Q: What does rev-vdW-DF2 give for monoclinic HfZr₂S₃Te₃ (Cm, No. 8) ((001)-plane biaxial strain: +1.2%)?
A: The volume per atom is 26.8 Å³ per atom.

Q: What does r²SCAN+U give for triclinic Ti₃O₅ (P-1, No. 2)?
A: The volume per atom is 10.9 Å³ per atom.
In experiments on Ti3O5 (Cmcm), the volume is 10.77 Å³/atom (diffraction).

Q: What does r²SCAN give for Ta2IrAl3 (P63/mmc)?
A: The volume per atom is 15.3 Å³ per atom.

Task: estimate the GGA-PBEsol result for orthorhombic Hf₃B₄ (Immm, No. 71).
Answer: volume per atom 11.4 Å³ per atom

Q: What does r²SCAN give for chalcopyrite ZnGeAs2 (I-42d)?
A: The volume per atom is 22.5 Å³ per atom.
Experiment gives it a volume of 22.40 Å³/atom (diffraction).

Q: What does r²SCAN give for K3BaAc2O6 (C2/m)?
A: The volume per atom is 20.3 Å³ per atom.

Q: What does r²SCAN give for tetragonal Y₂Pd₃CuSi₄ (P-4m2, No. 115)?
A: The volume per atom is 16.8 Å³ per atom.

Task: estimate the GGA-PBEsol result for tetragonal ScPt₆Bi (P4/mmm, No. 123).
Answer: volume per atom 16.4 Å³ per atom

Q: What does r²SCAN+rVV10 give for triclinic Au₂WSiTe₅ (P-1, No. 2)?
A: The volume per atom is 27.6 Å³ per atom.

Task: estimate the GGA-PBEsol result for rhombohedral CsIn₄I₅ (R-3m, No. 166).
Answer: volume per atom 42.3 Å³ per atom

Q: What does r²SCAN+rVV10 give for tetragonal Ba₂Ir₉Al₉ (P4/nmm, No. 129)?
A: The volume per atom is 17.5 Å³ per atom.

Q: What does MACE-MPA-0 (machine-learned potential) give for triclinic Rb₂K₂LiAgAs₂ (P-1, No. 2)?
A: The volume per atom is 32.0 Å³ per atom.

Task: estimate the r²SCAN result for cubic Cs₂SrMnBr₆ (Fm-3m, No. 225).
Answer: volume per atom 36.4 Å³ per atom

Q: What does r²SCAN give for orthorhombic Mg₂ZnF₆ (Pnnm, No. 58)?
A: The volume per atom is 11.5 Å³ per atom.

Q: What does SevenNet-l3i5 (machine-learned potential) give for monoclinic ordered Cs₀.₅KNa₀.₅AuAs (Pm, No. 6) (remark: doubtful: it relaxed to a cell whose proportions differ from the given one's by over 8%)?
A: The volume per atom is 31.6 Å³ per atom.

Task: estimate the MS0 result for VRu2Ga (Fm-3m).
Answer: volume per atom 13.3 Å³ per atom